Calculated properties

| compound | space group | case | functional | remark | result | measured |
|---|---|---|---|---|---|---|
| Bi₂Mg₂Sr | P3̄m1 | - | r2SCAN + SOC | The undoped crystal's own electrons and holes change the coefficient by 10 μV/K or more up to 10¹⁸ per cm³ at 600 K and up to 10¹⁹ at 900 K, and the second set's often at heavier doping and lower temperature too. Those values hang on the gap, and on giving electrons and holes the same relaxation time. r2SCAN usually makes a gap too narrow. HSE06 gives these bands a gap of 0.50 eV | Seebeck coefficient α at 600 K without doping -92 uV/K; Seebeck coefficient α at 900 K without doping -86 uV/K | - |
| BInNP | Pmc2₁ | - | r²SCAN | - | DOS near EF (about ±0.2 eV) 0.066 states/eV per atom | - |
| ordered Sn₀.₂₅Ge₀.₂₅Si₀.₅ | I4̄2d | p-type transport | HSE06 + SOC | - | Seebeck coefficient at 600 K and a carrier concentration of 1e+18 cm⁻³ 528 uV/K; Seebeck coefficient at 600 K and a carrier concentration of 1e+19 cm⁻³ 334 uV/K; Seebeck coefficient at 600 K and a carrier concentration of 1e+20 cm⁻³ 165 uV/K; Seebeck coefficient at 600 K and a carrier concentration of 1e+21 cm⁻³ 62 uV/K | - |
| AuBaLaSeTe₂ | Cmcm | - | r2SCAN + SOC | The undoped crystal's own electrons and holes change the coefficient by 10 μV/K or more up to 10¹⁸ per cm³ at 900 K, and the second set's often at heavier doping and lower temperature too. Those values hang on the gap, and on giving electrons and holes the same relaxation time. r2SCAN usually makes a gap too narrow. HSE06 gives these bands a gap of 1.31 eV | undoped Seebeck coefficient at 600 K in the density-of-states scattering model 283 uV/K; undoped Seebeck coefficient at 900 K in the density-of-states scattering model 103 uV/K | - |
| ordered Sr₂Au₃Al₀.₅Ga₀.₅ | Fmm2 | - | PET-OMAD-S (machine-learned potential) | - | formation energy per atom -0.66 eV per atom | - |
| MnAuZn | P-62m | - | r2SCAN + SOC | - | MAE density -5.63 MJ/m³; magnetic anisotropy ΔE -1.7 meV per magnetic atom; net spin magnetization 0.99 T | - |
| Zr8C3N2 | C2/m | - | r²SCAN | - | abs. cross section per particle volume (small sphere in water, 400–700 nm) 18 μm²/μm³; abs. cross section per particle volume (small sphere in water, 700–1350 nm) 5.6 μm²/μm³ | - |
| Ni₅Si | Cmmm | treated as non-magnetic | PBEsol+SOC | doubtful: it includes the strain energy of another functional's geometry | total energy minus that of the run with ferromagnetic starting moments -0.41 meV per Ni atom | - |
| C₉H₉ClN₂O₂ | P1̄ | - | HSE06+D3(BJ) | - | V/N 10.0 Å3/atom | volume 10.20 Å³/atom (298 K, diffraction) |
| (Ti₀.₈₈Si₀.₁₂)O₂ glass | - | - | r2SCAN+rVV10 | a learned potential made the glass | mass density (ρ) 3.72 g cm⁻³ | - |
| AuBa₂Ir | R3m | - | GGA-PBEsol | - | formation energy per atom -0.27 eV per atom | - |
| In | Im-3m | - | HSE03 | - | V/N 27.2 Å3/atom | In (I4/mmm): volume 26.02 Å³/atom (diffraction) |
| K3MgIn3Br8 | R-3m | - | r2SCAN+rVV10 | - | CBM effective mass 1.00 m_e | - |
| AuNa₂Sb | Cmcm | interstitial Sb (Sbᵢ) | r2SCAN+rVV10 with HSE06 band edges | - | ε(+/0) − Ev 0.61 eV; Ec − ε(+/0) 0.06 eV | - |
| CoLaN₄Zr₂ | Cmcm | - | r²SCAN | - | site-projected magnetic moment of Zr 0.00 Bohr magnetons | - |
| ordered Zr₀.₂Ti₀.₈Co | P4/mmm | - | r²SCAN | - | average imaginary part of the interband relative permittivity (800–2500 nm) 19 | - |
| In₃LiP₂Te₂ | P4̄m2 | - | GGA-PBEsol | - | formation energy per atom -0.37 eV per atom | - |
| Be₃Mg₃S₅Te | P3m1 | - | GGA-PBEsol | - | formation energy per atom -1.04 eV per atom | - |
| Cu2ZnGeTe4 | I-42m | - | HSE06 + SOC | - | undoped Seebeck coefficient at 300 K in the density-of-states scattering model -201 uV/K; undoped Seebeck coefficient at 600 K in the density-of-states scattering model -140 uV/K; undoped Seebeck coefficient at 900 K in the density-of-states scattering model -103 uV/K | - |
| AgGa₈ | I4/mmm | - | r²SCAN | - | average Bader volume of Ag 18.6 Å^3; average Bader volume of Ga 17.5 Å^3 | - |
| geikielite (MgO₃Ti) | R3̄ | temperature: 600 K | r²SCAN | - | median mean free path (MFP) of heat-conducting phonons 16 nm; median phonon group velocity (heat-carrying modes) 4.7 km s⁻¹; median heat-carrier lifetime 3.2 ps | - |
| α-Zn2V2O7 | C2/c | electrons | HSE06 + SOC | - | peak τ-scaled power factor σS²/τ at 300 K 13 ×10¹⁰ W/(m K² s); peak τ-scaled power factor σS²/τ at 600 K 19 ×10¹⁰ W/(m K² s); peak τ-scaled power factor σS²/τ at 900 K 20 ×10¹⁰ W/(m K² s) | - |
| ordered V₃Mo₀.₅W₁.₅ | Amm2 | lattice fixed to that of Nb₆MoW₃ | optB88-vdW | - | DOS near EF (about ±0.2 eV) 1.318 states/eV per atom | - |
| O₆Ti₂Zr | P1 | - | r²SCAN | - | V/N 10.9 Å3/atom | - |